{"compound": "tetragonal LaOF", "space_group": "P4/nmm", "system": "O vacancy", "method": "r2SCAN with HSE06 band edges", "remark": "further charges may be stable", "ZPL for capture of a valence-band hole (initial charge state +1) [eV]": 3.56, "mean phonon energy ħω for hole capture at q = +1 [meV]": 40, "free-to-bound emission peak (radiative hole capture, initial q = +1) [eV]": 2.29}
{"compound": "Zr6Ti4ZnAg", "space_group": "I4/mmm", "method": "DFT (PBEsol)", "frequency of the lowest Γ-point optical mode (negative values denote imaginary frequencies) [cm^-1]": 76.80}
{"compound": "triclinic NbP2Se6", "space_group": "No. 1", "method": "HSE06 hybrid DFT", "computed band gap of the monolayer [eV]": 1.44}
{"compound": "hexagonal Sn3NiY3Ge2", "space_group": "No. 189", "method": "r2SCAN meta-GGA", "ΔHf [eV per atom]": -0.6}
{"compound": "monoclinic Ga2CaO4", "system": "Ca(Ga), site 4e at 0.3 0.1 0.89", "method": "r2SCAN with HSE06 band edges", "remark": "further charges may be stable", "no-phonon line energy for electron trapping by the defect in charge state 0 [eV]": 3.53, "lattice relaxation energy for electron capture by the 0 charge state [eV]": 1.46, "average phonon energy for electron capture in charge state 0 [meV]": 50, "Huang–Rhys factor S (lower bound, electron capture, q = 0)": 29.2, "classical NMP barrier (e⁻ capture, initial charge state 0) [eV]": 0.73, "photoluminescence peak energy for radiative recombination of a conduction-band electron with the defect in charge state 0 [eV]": 2.07}
{"compound": "MgBiS2Br", "system": "(100) film, about 13 Å thick (on the ordered crystal's own axes)", "method": "DFT (PBEsol)", "electron affinity χ [eV]": 4.0}
{"compound": "rhombohedral Sb4SSeTe4", "space_group": "No. 160", "system": "neutral Se(i), 40-atom cell", "method": "HSE06+D3(BJ)", "computed gap between the highest occupied and lowest unoccupied levels [eV]": 0.000}
{"compound": "monoclinic C32H28CaO14PbS4", "space_group": "No. 12", "method": "r2SCAN+rVV10", "E_hull [meV/atom]": 217, "atomisation energy per atom [eV per atom]": 5.04, "calculated density [g/cm³]": 2.03, "SOC-corrected formation energy [eV per atom]": -0.418}
{"compound": "ScRuGa", "space_group": "P-62m", "method": "r2SCAN meta-GGA", "unscreened Drude plasma frequency ħω_p [eV]": 2.48, "minimum unscreened plasma energy over polarizations [eV]": 2.05, "lowest plasmon energy [eV]": 14.65, "opaque-surface solar absorptance α_sol [%]": 48, "VLT (10 nm film) [%]": 21, "hyperbolic spectral bandwidth Δ(ħω) [eV]": 0.00}
{"compound": "triclinic Sn3Al2SiO11", "space_group": "No. 1", "method": "SevenNet-0+D3(BJ) (machine-learned potential)", "isotropic shear modulus μ (Hill approximation) [GPa]": 17.94, "Hill Young's modulus EH [GPa]": 46.44, "highest zone-center phonon frequency of the computed cell [cm^-1]": 930.5, "νH": 0.294}
{"compound": "rhombohedral ZnK2GeCl6", "space_group": "No. 146", "method": "DFT (PBEsol)", "frequency of the lowest Γ-point optical mode (negative values denote imaginary frequencies) [cm^-1]": 35.10, "direction-averaged optical dielectric constant": 2.759, "polarization-averaged long-wavelength refractive index": 1.661, "refractive index difference ne − no": -0.077}
{"compound": "tetragonal ordered Sc3In0.5Ga0.5", "space_group": "No. 123", "method": "r2SCAN meta-GGA", "computed bandgap [eV]": 0.0}
{"compound": "orthorhombic BeCdTe2", "space_group": "No. 33", "system": "at 300 K", "method": "r2SCAN+rVV10", "median mean free path of heat-carrying phonons [nm]": 240, "v_median of heat-carrying phonons [km s⁻¹]": 1.8, "κ-weighted median phonon relaxation time [ps]": 95}
{"compound": "diamond cubic Si", "system": "F(i)-Bi(Si) complex", "method": "HSE06 hybrid DFT", "E(2+/0) - E_VBM [eV]": 0.13, "E_CBM - E(2+/0) [eV]": 1.02}
{"compound": "orthorhombic In4Co2Hf5", "space_group": "No. 55", "method": "r2SCAN meta-GGA", "magnetic moment per atom [μB/atom]": 0.0}
{"compound": "tetragonal MgBaTe2", "space_group": "No. 123", "method": "WC", "atomic volume [Å³ per atom]": 36}
{"compound": "rhombohedral Ir9La2Ca", "space_group": "No. 166", "method": "r2SCAN meta-GGA", "plasma energy [eV]": 3.16, "Fermi-surface rms average of vF [×10⁵ m/s]": 3.14, "ρ0λ product [×10⁻¹⁶ Ω m²]": 16.4, "minimum plasma frequency [eV]": 2.96, "largest principal plasma frequency [eV]": 3.25, "electrical resistivity times electron mean free path (ρ·λ) for transport along the best axis [×10⁻¹⁶ Ω m²]": 15.6}
{"compound": "monoclinic Ga5In4Ag", "space_group": "No. 5", "method": "r2SCAN meta-GGA", "ΔHf [eV per atom]": 0.1}
{"compound": "Ir3Co4Rh", "space_group": "P4mm", "system": "at 4.5 GPa", "method": "r2SCAN meta-GGA", "electronic DOS in a window of about ±0.2 eV centered on the Fermi energy [states/eV per atom]": 1.039, "electron spin polarization in an energy window around EF [%]": -33.85, "maximum spin magnetic moment on a single atom [Bohr magnetons]": 2.010}
{"compound": "Ca2CrNbO6", "space_group": "I4/m", "method": "r2SCAN+U", "E_hull [meV/atom]": 27, "calculated density [g/cm³]": 4.62}
{"compound": "monoclinic Mo3Ta", "space_group": "No. 11", "method": "r2SCAN meta-GGA", "Ta 5d partial density of states at the Fermi level per eV per Ta atom": 0.30, "Mo 4d partial density of states at the Fermi level per eV per Mo atom": 0.33}
{"compound": "triclinic ordered Ga1.5Al0.5O3", "space_group": "No. 2", "system": "holes", "method": "HSE06 + SOC", "maximum S²σ/τ at 300 K [×10¹⁰ W/(m K² s)]": 20, "maximum S²σ/τ at 600 K [×10¹⁰ W/(m K² s)]": 27, "maximum S²σ/τ at 900 K [×10¹⁰ W/(m K² s)]": 28}
{"compound": "zincblende BP", "system": "-2.4% biaxial strain in the (111) plane", "method": "SOGGA", "atomic volume [Å³ per atom]": 11, "observed": "unstrained BP (F-43m): volume 11.77 Å³/atom (diffraction)"}
{"compound": "cubic Al5Bi3O12", "space_group": "No. 230", "system": "Si(Al), site 24d at 0.38 0 0.25, in the growth that favours it most", "method": "r2SCAN with HSE06 band edges", "E_form at the VBM (q = +1) [eV]": -1.20, "E_form at the VBM (q = -1) [eV]": 6.13}